First-principles data

| Formula | Space group | Case | Functional | Remark | Result | experimental value |
|---|---|---|---|---|---|---|
| Sc2Pt2Hg | No. 51 | no spin | r²SCAN+rVV10 | - | volumetric mass density 12.19 g cm⁻³; cohesive energy 5.29 eV/atom; density of states at the Fermi level 0.466 per eV per atom | - |
| Al2Si2O5(OH)4 | P1 | - | r²SCAN+rVV10 | - | total magnetic moment per atom 0.0 Bohr magnetons per atom | - |
| hexagonal rhenium diboride | No. 194 | - | PET-OMAD-S (machine-learned potential) | without LO-TO splitting | highest optical phonon frequency at Γ 766 cm-1 | - |
| WSi | No. 187 | - | DFT-PBEsol | - | stiffness matrix element C13 206.9 GPa; stiffness matrix element C33 424.8 GPa; stiffness matrix element C44 210.2 GPa; ν (Hill average) 0.283; polycrystalline longitudinal sound velocity 5.701 km s⁻¹; transverse sound velocity vt of the polycrystalline aggregate 3.135 km s⁻¹ | - |
| copper diphosphide (CuP2) | No. 14 | (001) facet, 7.0 Å film | PBE+D3(BJ) | doubtful: it includes the strain energy of another functional's geometry | surface energy per unit area 1.7 J/m² | - |
| Li2PtPb | R3m | - | DFT-r2SCAN | - | heat of formation -0.4 eV/atom | - |
| Y3Pd | Pnma | - | DFT-r2SCAN | - | mean atomic volume 28 Å^3/atom | - |
| NaCl-type yttrium monoarsenide | - | - | PET-OMAD-S (machine-learned potential) | - | bulk elastic modulus 85 GPa | - |
| trigonal lithium metaniobate | - | - | DFT-r2SCAN | - | volumetric mass density 4.64 g cm⁻³; formation energy ΔEcp relative to the most competing phases -27 meV per atom; cohesive energy 6.10 eV/atom | density = 4.64 g/cm³ (298 K) |
| antifluorite Rb2Se | Fm-3m | - | r²SCANh | - | total magnetic moment per atom 0.0 Bohr magnetons per atom | - |
| L12 ScGa3 | Pm-3m | - | DFT-r2SCAN | - | mean atomic volume 17 Å^3/atom | volume = 17.17 Å³/atom (diffraction) |
| BiSbSe2Te | No. 160 | nanosheet, 2 layers | PBE+D3(BJ) | - | cleavage energy Ecl 0.4 J/m² | - |
| Ac2SnTe4Se3 | No. 63 | - | r²SCAN+rVV10 | - | volumetric mass density 7.14 g cm⁻³; formation energy ΔEcp relative to the most competing phases 10 meV per atom; cohesive energy 4.19 eV/atom; density of states at the Fermi level 0.16 per eV per atom | - |
| Cs2Pt3Se4 | No. 69 | - | DFT-PBE | - | mean atomic volume 31 Å^3/atom | - |
| Sc2Mo3Sn4 | Immm | wavelength: 250, thickness: 10 | r²SCAN, from the optical spectrum | - | Drude plasma frequency 3.00 eV | - |
| CsH | Pm-3m | - | DD-RSH-CAM with spin-orbit coupling | - | computed Eg 4.8 eV | CsH (Fm-3m): band gap = 4.4 eV (at zero pressure) |
| thallous fluoride (TlF) | No. 129 | - | r²SCAN+rVV10 | - | G-modulus 12 GPa; E-modulus 31 GPa | - |
| Na(NH3)I | No. 9 | - | DD-RSH-CAM with spin-orbit coupling | - | computed difference between the lowest direct and fundamental band gaps (E_dir − Eg) in DD-RSH-CAM 0.00 eV | - |
| Li2BaAg2Bi2 | No. 166 | - | isotropic Eliashberg theory in PBEsol | - | superconducting transition temperature from isotropic Eliashberg theory 0.0 K | - |
| BeZn2S3 | No. 156 | +3% biaxial strain in the (10-10) plane | DFT (LDA) | - | computed Eg 2.4 eV | - |
| Cs2TlAsCl6 | No. 225 | - | DFT-HSE06 | - | computed minimum direct band gap 2.05 eV | - |
| KMo2O6 | No. 83 | - | DFT-r2SCAN | - | volumetric mass density 4.68 g cm⁻³; formation energy ΔEcp relative to the most competing phases 12 meV per atom; cohesive energy 5.43 eV/atom; density of states at the Fermi level 0.15 per eV per atom | - |
| Li4Mn5O11 | No. 2 | - | r²SCAN+U | - | mean atomic volume 9 Å^3/atom | - |
| sodium bismuth disulfide (NaBiS2) | No. 15 | - | DFT-r2SCAN | - | volumetric mass density 5.08 g cm⁻³; formation energy ΔEcp relative to the most competing phases 18 meV per atom; cohesive energy 3.18 eV/atom | - |